First-principles data

With PET-OMAD-S (machine-learned potential), we obtain for TaAu [P4/mmm] a lowest optical phonon at the zone centre (negative if imaginary) of 104.5 cm⁻¹. With SevenNet-l3i5 (machine-learned potential), we obtain for HfZrTiN3 [Imm2] a lowest optical phonon at the zone centre (negative if imaginary) of 128.9 cm⁻¹. With MACE-MPA-0 (machine-learned potential), we obtain for TaGaN2 [P3m1] a lowest optical phonon at the zone centre (negative if imaginary) of 104.2 cm⁻¹. Calculations on WVC [I-4m2] with PBEsol yield a lowest optical phonon at the zone centre (negative if imaginary) of 125.2 cm⁻¹, a resistivity from phonons at 300 K (in the basal plane) of 32.63 μΩ cm, a resistivity from phonons at 300 K (along c) of 117.7 μΩ cm, an electron-phonon coupling constant λ of 0.574 and an electrons' mean free path at 300 K of 2.873 nm. Calculations on Mo3Ti [Cmmm] with r²SCAN yield a lowest optical phonon at the zone centre (negative if imaginary) of 108.0 cm⁻¹. Calculations on InSbSe3 [R3m] (+0.75% biaxial strain in the (0001) plane) with r²SCAN+D3(BJ) yield a lowest optical phonon at the zone centre (negative if imaginary) of 43.96 cm⁻¹. Calculations on anatase TiO2 [I41/amd] (at 3 GPa) with Buckingham (force field) yield a lowest optical phonon at the zone centre (negative if imaginary) of 227.3 cm⁻¹. Calculations on In2AlP2As [P3m1] with PBEsol yield a lowest optical phonon at the zone centre (negative if imaginary) of 48.25 cm⁻¹. With r²SCAN, we obtain for fluorite-type LuH2 [Fm-3m] (+2.25% biaxial strain in the (001) plane, other dimensions held) a lowest optical phonon at the zone centre (negative if imaginary) of 914.0 cm⁻¹, a resistivity from phonons at 300 K (in the basal plane) of 15.73 μΩ cm, a resistivity from phonons at 300 K (along c) of 16.10 μΩ cm, an electron-phonon coupling constant λ of 0.358 and an electrons' mean free path at 300 K of 9.131 nm. Experiment gives unstrained LuH2 (cubic fluorite, Fm-3m) a resistivity of 9.3 μΩ cm (295 K, four-probe resistivity). With PET-MAD-S 1.6 (machine-learned potential), we obtain for Ti2ZrHfN4 [I-4m2] a lowest optical phonon at the zone centre (negative if imaginary) of 154.8 cm⁻¹. Calculations on B3N2As [I-4m2] with PBEsol yield a lowest optical phonon at the zone centre (negative if imaginary) of 257.1 cm⁻¹, a mean lattice thermal conductivity at 300 K of 113.7 W/(m K), a lattice thermal conductivity across the c axis at 300 K of 140.8 W/(m K) and a mean lattice thermal conductivity at 300 K with a single isotope of each element of 118.0 W/(m K). With PBEsol, we obtain for NaCsS [P4/nmm] (at 1 GPa) a lowest optical phonon at the zone centre (negative if imaginary) of 57.39 cm⁻¹, a mean lattice thermal conductivity at 300 K of 1.733 W/(m K), a lattice thermal conductivity across the c axis at 300 K of 1.898 W/(m K), a lattice thermal conductivity along the c axis at 300 K of 1.402 W/(m K) and a mean lattice thermal conductivity at 300 K with a single isotope of each element of 1.734 W/(m K).